Calculated properties

Fe2Pd3Pt2 (C2/m) by r2SCAN meta-GGA → shortest Fe–Pt bond length 2.60 Å, shortest Fe–Pd bond length 2.62 Å
GaInCu2S4 (I-4), H interstitial, in the growth that favours it most by r2SCAN with HSE06 band edges → formation energy (charge +1, Fermi level at VBM) 0.86 eV, formation energy (charge 0, Fermi level at VBM) 2.30 eV, formation energy (charge -1, Fermi level at VBM) 3.35 eV
Ga8FeSc2 (P4/mmm) by r2SCAN meta-GGA (remark: metallic, and in good metals electrons carry most of the heat) → B/G 1.65, vl 4.98 km/s, sound velocity vT (shear mode) 2.88 km/s, vm 3.20 km/s, characteristic Debye temperature Θ 375 K, lower limit of lattice thermal conductivity 0.93 W/mK
CrPd6Bi (P4/mmm) by r2SCAN meta-GGA → ρλ along the worst axis 20.3 ×10⁻¹⁶ Ω m²
PdAg2Cs3Cl9 (P-3m1) by r2SCAN+rVV10 → 450 nm reflectance 10 %, 550 nm reflectance 27 %, 633 nm reflectance 36 %, 650 nm reflectance 37 %
NiH3IO6·6H2O (Pc) by HSE06 hybrid DFT → computed bandgap energy 4.31 eV
epsilon-indium monoselenide (P-6m2), Sc substituting for In (site 1 of 2), 1 in 16 by HISS → computed maximum bandgap in the neighbourhood of the Fermi energy 1.462 eV, computed HOMO-LUMO energy gap ΔEHL 1.462 eV [experimental value: undoped InSe (P-6m2): band gap 1.31 eV (4 K, near-band-edge photoluminescence peak)]
K3Li2VF8 (P-3m1) by r2SCAN+U → effective mass of electrons 30.00 m0
trigonal PtS2 (0001)/trigonal SrSb2O6 (11-20) heterointerface by r2SCAN+rVV10 with HSE06 band edges → band offset VBM(PtS2) − VBM(SrSb2O6) 2.68 eV, band offset CBM(PtS2) − CBM(SrSb2O6) -0.98 eV
Ti6CN5 (P-6m2) by r2SCAN meta-GGA → maximum spin magnetic moment on a single atom 0.595 μ_B
C15 Cr2Ta, +1% uniaxial strain along [111] by PET-OMAD-S (machine-learned potential) → cell volume per atom 13.5 Å3/atom [experimental value: unstrained Cr2Ta (P63/mmc): volume 14.11 Å³/atom (diffraction)]
Al4RuCa (Pmma) by r2SCAN meta-GGA (remark: metallic, and in good metals electrons carry most of the heat) → B/G 1.62, vl 6.25 km/s, sound velocity vT (shear mode) 3.64 km/s, vm 4.04 km/s, characteristic Debye temperature Θ 453 K, lower limit of lattice thermal conductivity 1.1 W/mK
Nb4As3 (Cmcm) by r2SCAN meta-GGA → shortest Nb–As bond length 2.54 Å
Tl2Ba3O (Cmcm) by r2SCAN+rVV10 → largest local moment 0.32 μ_B, saturation magnetization 0.00 T, absolute DOS spin polarization at EF 0.00 %, min(E_non-FM) − EFM -19 meV per magnetic atom
Sn3In2Ba (P6/mmm) by r2SCAN meta-GGA → zz component of the Ba electric-field-gradient tensor in its principal axis system 2.27 ×10²¹ V/m², quadrupole asymmetry parameter for barium 0.00, magnitude of the Ba quadrupole coupling constant 13.0 MHz, Ba NQR frequency ν_NQR (highest line) 6.48 MHz, zz component of the In electric-field-gradient tensor in its principal axis system -1.54 ×10²¹ V/m², quadrupole asymmetry parameter for indium 0.00
cesium tungstate (Pnma), (001) slab, O termination above CsWO, from the bulk band edges by HSE06 hybrid DFT → surface ionization energy 7.81 eV
SnGe3 (Cmcm) by r2SCAN meta-GGA → mean density of states in a window of roughly ±0.2 eV centred on EF 0.022 states/eV per atom
LuK3BrCl5 (P1) by r2SCAN meta-GGA → minimum optical phonon frequency ω_min at the Γ point (imaginary modes negative) 35.21 cm^-1, relative permittivity εr (electronic contribution, averaged over directions) 2.441, isotropically averaged refractive index n(λ → ∞) 1.562
Ga4Sb3N (Pm-3m) by PET-OMat-S (machine-learned potential) → minimum optical phonon frequency ω_min at the Γ point (imaginary modes negative) -245.8 cm^-1
PdFeNb2 (P4/mmm) by r2SCAN meta-GGA → mean Bader charge on niobium atoms 0.79 e, mean Bader charge on iron atoms -0.68 e, mean Bader charge on palladium atoms -0.91 e
NiLaI (P-3m1) by r2SCAN shifted to the HSE06 gap+SOC → refractive index at 589 nm (E ⊥ c) 1.92, refractive index nc at 589 nm 3.37
1L-MoSTe/1L-WTeSe by r2SCAN+rVV10 → interface binding energy 17.87 meV Å⁻², d_int 3.725 Å, dipole-induced potential step at the interface -0.091 eV
Sn2BaS5 (Pccn) by r2SCAN+rVV10 → avg. on-site spring constant k of Ba 57 N/m, avg. on-site spring constant k of Sn 202 N/m, avg. on-site spring constant k of S 116 N/m
cubic NaBr (100) on top of rhombohedral KErS2 (10-14) by r2SCAN+rVV10 → work of separation 0.645 J m-2, shortest film–substrate distance 2.80 Å, interfacial dipole shift 0.0266 eV